{"formula": "Ca3(CoO3)2 (R-3c, hexagonal axes, 66 atoms per cell, powder)", "source": "measured", "unit cell volume [Å³]": 743}
{"formula": "Ba(BiO3)2 (P-31m, 9 atoms per cell, synchrotron powder XRD)", "source": "measured", "unit cell volume [Å³]": 154}
{"formula": "Ru (hexagonal, P63/mmc, 2 atoms per cell)", "source": "measured", "unit cell volume [Å³]": 27}
{"formula": "SiSbTe3 (R-3, hexagonal axes, Z = 6, single crystal, 293 K, single-crystal X-ray diffraction)", "source": "measured", "unit cell volume [Å³]": 942}
{"formula": "VSi2 (C40, P6222, Z = 3)", "source": "measured", "unit cell volume [Å³]": 116}
{"formula": "C14H8N2OSe2 (Pna21, Z = 4, 298 K, diffraction)", "source": "measured", "unit cell volume [Å³]": 1290}
{"formula": "FePH3CO7 (P-1, Z = 2, 293 K, diffraction)", "source": "measured", "unit cell volume [Å³]": 272}
{"formula": "LaAsS (Pnma, 24 atoms per cell, high-resolution synchrotron powder X-ray diffraction)", "source": "measured", "unit cell volume [Å³]": 570}